Calculated properties

At the r2SCAN+U+rVV10 level, Co(NH3)2Cl2 (C2/m) shows a mean atomic volume of 10.6 Å3/atom. Experimentally, Co(NH3)2Cl2 (Imma) has a volume of 10.76 Å³/atom (diffraction).